{"formula": "ferroelectric sodium nitrite", "xc": "SCAN", "lattice constant a [Å]": 3.454, "lattice constant b [Å]": 5.356, "lattice constant c [Å]": 5.478, "experimental value": "a = 3.642, b = 5.375, c = 5.653 Å (diffraction, on the paper's own axes)"}
{"formula": "Pd₂Sc₂Si₃", "sg": "Cmcm", "xc": "r2SCAN", "reflectance (450 nm) [%]": 46, "reflectance (550 nm) [%]": 50, "reflectance (633 nm) [%]": 51, "reflectance (650 nm) [%]": 51}
{"formula": "příbramite (copper antimony diselenide)", "sg": "Pnma", "case": "n-type carriers", "xc": "HSE06 + spin-orbit coupling", "Seebeck coefficient at 600 K (doping 1e+18 per cm³) [μV/K]": -674, "Seebeck coefficient at 600 K (doping 1e+19 per cm³) [μV/K]": -476, "Seebeck coefficient at 600 K (doping 1e+20 per cm³) [μV/K]": -283, "Seebeck coefficient at 600 K (doping 1e+21 per cm³) [μV/K]": -110}
{"formula": "ordered CuAlTe₀.₅S₁.₅", "sg": "C2", "xc": "r2SCAN", "remark": "no self-trapped carrier was found", "hole self-trapping energy [eV]": 0.00}
{"formula": "Fe2IrBr8", "sg": "Cm", "xc": "r2SCAN+U+rVV10 shifted to the HSE06 gap", "refractive index at 589 nm (along b)": 2.20, "refractive index at 589 nm (at 39° from a)": 2.38, "refractive index at 589 nm (at 39° from c)": 2.79}
{"formula": "Y2ScRu5B2", "sg": "P4/mbm", "case": "99Ru Mössbauer spectrum", "xc": "r2SCAN", "mean isomer shift against Ru metal [mm/s]": -0.22}
{"formula": "Ba2Sr3LaTe6", "sg": "C2/m", "xc": "r2SCAN+rVV10", "field gradient Vzz (Ba) [×10²¹ V/m²]": -0.83, "field gradient's asymmetry (Ba)": 0.41, "quadrupole coupling size (Ba) [MHz]": 4.75, "highest NQR line (Ba) [MHz]": 2.44, "field gradient Vzz (La) [×10²¹ V/m²]": -0.86, "field gradient's asymmetry (La)": 0.30}
{"formula": "CuYBaTe₂Se", "sg": "Cmcm", "case": "calculated at 300 K", "xc": "r2SCAN+rVV10", "lattice thermal conductivity (a) [W/(m K)]": 2.2, "lattice thermal conductivity (b) [W/(m K)]": 1.5, "lattice thermal conductivity (c) [W/(m K)]": 2.1}
{"formula": "La2Cu3Zn5", "sg": "P-4m2", "xc": "r2SCAN", "states at the Fermi level [per eV per atom]": 0.70}
{"formula": "EuPdCuP2", "sg": "I-4m2", "xc": "r2SCAN", "site moments (Eu) [μB]": 6.72, "site moments (Pd) [μB]": -0.04}
{"formula": "CaAu5 on O-terminated diamond(001)", "xc": "r2SCAN", "interface energy [J/m²]": -1.44}
{"formula": "Al₃PtMn₂", "sg": "Pmmm", "case": "spiral magnetic structure, 90° turn angle", "xc": "r2SCAN", "remark": "doubtful: it relaxed to a cell whose proportions differ from the given one's by over 8%", "density of states within about 0.4 eV of the Fermi level [states/eV per atom]": 0.479, "largest spin moment on one atom [μB]": 3.049}
{"formula": "2H-tungsten disulfide", "case": "p-type conduction", "xc": "r2SCAN + spin-orbit coupling", "remark": "The undoped crystal's own electrons and holes change the coefficient by 10 μV/K or more up to 10¹⁸ per cm³ at 900 K, and the second set's often at heavier doping and lower temperature too. Those values hang on the gap, and on giving electrons and holes the same relaxation time. r2SCAN usually makes a gap too narrow. HSE06 gives these bands a gap of 1.60 eV", "highest power factor over relaxation time (300 K) [×10¹⁰ W/(m K² s)]": 3.8, "highest power factor over relaxation time (600 K) [×10¹⁰ W/(m K² s)]": 12, "highest power factor over relaxation time (900 K) [×10¹⁰ W/(m K² s)]": 24}
{"formula": "MgCsH₃", "sg": "R3̄m", "case": "cesium self-interstitial", "xc": "HSE06", "remark": "further charges may be stable", "transition level above valence band (+1/0) [eV]": 3.59, "transition level below conduction band (+1/0) [eV]": 0.09}
{"formula": "In₂SrN₂", "sg": "R3̄m", "xc": "r2SCAN", "bulk modulus [GPa]": 98}
{"formula": "CeK₂Si₆O₁₅", "sg": "C2/c", "xc": "r2SCAN", "elastic constant (C11) [GPa]": 74.6, "elastic constant (C12) [GPa]": 25.3, "elastic constant (C13) [GPa]": 20.9, "elastic constant (C22) [GPa]": 75.2, "elastic constant (C23) [GPa]": 36.8, "elastic constant (C33) [GPa]": 104}
{"formula": "ordered AlP₀.₂As₀.₄Sb₀.₄", "sg": "R3m", "case": "neutral antimony-on-arsenic antisite defect (site 1 of 2), 70-atom supercell, referenced to the pure elements", "xc": "PET-OMat-S (machine-learned potential)", "defect formation energy [eV]": 0.7}
{"formula": "Ti₂CuAs₃", "sg": "P4̄m2", "xc": "PET-OMat-S (machine-learned potential)", "energy of formation [eV/atom]": -0.5}
{"formula": "nickel sulfate", "sg": "P2₁/m", "xc": "r2SCAN+U+rVV10", "rms displacement at 298 K (O, a) [Å]": 0.087, "rms displacement at 298 K (O, b) [Å]": 0.095, "rms displacement at 298 K (O, c) [Å]": 0.112}
{"formula": "RuNaCsF₆", "sg": "P312", "xc": "r2SCAN", "magnetisation [T]": 0.13}
{"formula": "B1 magnesium oxide", "case": "missing oxygen atom adjacent to a nitrogen substitutional on oxygen", "xc": "HSE06", "transition level above valence band (+2/+1) [eV]": 1.51, "transition level below conduction band (+2/+1) [eV]": 5.03, "transition level above valence band (+1/0) [eV]": 3.16, "transition level below conduction band (+1/0) [eV]": 3.38, "transition level above valence band (0/-1) [eV]": 4.33, "transition level below conduction band (0/-1) [eV]": 2.21}
{"formula": "Pr₃CCl₅", "sg": "C2/c", "xc": "r2SCAN+rVV10", "elastic constant (C44) [GPa]": 27.7, "elastic constant (C55) [GPa]": 9.6, "elastic constant (C66) [GPa]": 11.8, "elastic constant (C15) [GPa]": -1.9, "elastic constant (C25) [GPa]": 3.1, "elastic constant (C35) [GPa]": -0.8}
{"formula": "Rh(111) [Fm3̄m] on Hf(0001) [P6₃/mmc]", "xc": "r2SCAN+rVV10", "work of separation [J/m²]": 6.03, "shortest distance across [Å]": 2.45, "contact potential [eV]": 0.525}
{"formula": "C2/m CuAl(001) on Fm-3m CrN(100)", "xc": "r2SCAN+rVV10", "shortest distance across [Å]": 1.90, "interface dipole [eV]": 0.24}